{"compound": "Ti2CoP", "space_group": "P21/m, #11", "method": "r2SCAN", "number of electrons in occupied 3d states per Ti atom": 3.0, "Ti 3d-band center vs. EF (occupied states) [eV]": -1.91, "number of electrons in occupied 3d states per Co atom": 7.9, "Co 3d-band center vs. EF (occupied states) [eV]": -2.03, "number of electrons in occupied 3p states per P atom": 3.9, "P 3p-band center vs. EF (occupied states) [eV]": -4.54}
{"compound": "Li2ZnF4", "space_group": "Imma", "system": "temperature: 300", "method": "HSE06", "lattice thermal conductivity along the c axis at 300 K (BTE, HSE06) [W/(m K)]": 3.35, "relative increase in HSE06 κph at T = 300 K with all elements monoisotopic [%]": 0.6}
{"compound": "scandium polonide", "space_group": "P63/mmc, #194", "method": "PBEsol", "compression modulus [GPa]": 60}
{"compound": "K3Sc3HfTe8", "space_group": "R-3m, #166", "method": "r²SCAN+rVV10", "mean Bader charge on potassium atoms [e]": 0.79, "mean Bader charge on scandium atoms [e]": 1.71, "mean Bader charge on hafnium atoms [e]": 1.90, "mean Bader charge on tellurium atoms [e]": -1.18}
{"compound": "Re3Se4Te2", "space_group": "P-3m1, #164", "method": "LDA", "calculated bandgap energy [eV]": 0.00}
{"compound": "Na2AuAs", "space_group": "Cmcm, #63", "method": "r2SCAN", "G-modulus [GPa]": 17.7, "Young's modulus [GPa]": 45.2, "Poisson's ratio": 0.28, "mass per unit volume [g/cm³]": 5.88, "K [GPa]": 33.0, "universal anisotropy index A^U": 1.7}
{"compound": "KGa(CO3)2", "space_group": "R-3", "method": "r²SCAN shifted to the HSE06 gap", "absorption threshold for vertical transitions at α = 1 μm⁻¹ [eV]": 6.66, "calculated absorption onset energy minus bandgap [eV]": 0.75, "absorption threshold for vertical transitions at α = 10 μm⁻¹ [eV]": 6.95, "absorption coefficient at 589 nm from direct transitions [per μm]": 0.00, "ideal PCE at 0.5 μm absorber thickness (direct transitions only) [%]": 0.0}
{"compound": "Ba2TeI2", "space_group": "P-3m1", "method": "r²SCAN+rVV10", "formation enthalpy [eV atom⁻¹]": -2.04}
{"compound": "lutetium scandate", "space_group": "P63cm, #185", "method": "r2SCAN", "powder SHG coefficient [pm/V]": 0.54, "maximum SHG coefficient d for parallel pump and harmonic polarizations [pm/V]": 1.10, "Miller's rule coefficient Δ [pm/V]": 0.019}
{"compound": "NbO2I", "space_group": "Pnma, #62", "system": "600 K", "method": "r²SCAN+rVV10", "phonon frequency below which 50% of the heat is carried for a grain size of 100 nm [cm⁻¹]": 86, "phonon frequency below which 90% of the heat is carried for a grain size of 100 nm [cm⁻¹]": 713}
{"compound": "LuGa3", "space_group": "I4/mmm", "method": "r2SCAN", "formation enthalpy [eV atom⁻¹]": -0.46, "observed": "LuGa3 (Pm-3m): formation enthalpy = -209 kJ/mol (high-temperature direct synthesis calorimetry)"}
{"compound": "Ba2YbBiO6", "space_group": "R-3", "method": "r2SCAN", "total magnetic moment per atom [Bohr magnetons per atom]": 0.00}
{"compound": "CrMnGaC", "space_group": "P-6m2, #187", "method": "r²SCAN+SOC", "magneto-crystalline anisotropy energy density K_MCA [MJ/m³]": 0.17, "E_MCA [meV per magnetic atom]": 0.025}
{"compound": "C16H22O8", "space_group": "P-1, #2", "system": "3 GPa", "method": "LDA", "directional harmonic mean hole mass ⟨1/mh*⟩⁻¹ [m₀]": 1.868}
{"compound": "AgMg2AlSe4", "space_group": "I-42m, #121", "system": "magnesium-site scandium", "method": "DD-RSH-CAM", "remark": "further charges may be stable", "ε(+/0) − Ev [eV]": 3.01, "Ec − ε(+/0) [eV]": 0.69}
{"compound": "Pd6AuSb", "space_group": "P-6m2", "method": "r2SCAN", "G-modulus [GPa]": 35.5, "Young's modulus [GPa]": 99.6, "Poisson's ratio": 0.40, "mass per unit volume [g/cm³]": 12.5, "K [GPa]": 170, "universal anisotropy index A^U": 0.59}
{"compound": "BaNi4Si12", "space_group": "Im-3, #204", "method": "r2SCAN", "unscreened Drude plasma energy [eV]": 3.31, "ħω of the lowest plasmon [eV]": 18.22, "plasmonic quality factor −ε1/ε2 at 633 nm": 0.09, "solar-weighted absorptance of an optically thick sample [%]": 36, "visible light transmittance of a 10 nm film [%]": 18, "mean imaginary part of the interband dielectric function from 800 to 2500 nm": 59}
{"compound": "Tl3TaS4", "space_group": "I-43m, #217", "system": "negative charge carriers (e⁻)", "method": "r²SCAN+SOC", "peak τ-scaled power factor σS²/τ at 300 K under the constraint abs(S) ≥ 100 μV K⁻¹ [×10¹⁰ W/(m K² s)]": 4.1, "peak τ-scaled power factor σS²/τ at 600 K under the constraint abs(S) ≥ 100 μV K⁻¹ [×10¹⁰ W/(m K² s)]": 18}
{"compound": "a-O-Hf-Si (16.7 at.% Hf and 16.7 at.% Si, balance O)", "system": "boron interstitial", "method": "HSE06", "remark": "this method missed its lab check; a learned potential made the glass; often inside a band", "standard deviation of the site distribution of vertical levels for the +1 to +2 transition, referenced to the valence band top [eV]": 0.81}
{"compound": "Y2CoNi2", "space_group": "Immm, #71", "method": "r2SCAN", "total magnetic moment per atom [Bohr magnetons per atom]": 0.00}
{"compound": "Al2TeS2", "space_group": "Cc, #9", "method": "HSE06", "calculated smallest valence-to-conduction band separation at the same k-point [eV]": 2.37, "calculated electronic band gap Eg with SOC included [eV]": 2.32, "mass per unit volume [g/cm³]": 3.21, "E_hull (compound itself excluded from the hull) [meV/atom]": 76}
{"compound": "La3Rh4Ga2", "space_group": "C2/m, #12", "method": "r2SCAN", "color coordinate L*": 78, "CIE a*": 0.00, "CIELAB b* (+ yellow, − blue)": 1, "chroma C*": 1}
{"compound": "silicon diselenide", "space_group": "P-3m1, #164", "method": "vdW-DF-cx", "frequency of the lowest Γ-point optical mode (negative values denote imaginary frequencies) [cm⁻¹]": 129.0}
{"compound": "rutile (titanium dioxide)", "system": "titanium-site carbon", "method": "DD-RSH-CAM", "ε(4+/0) − Ev [eV]": 1.26, "Ec − ε(4+/0) [eV]": 2.81}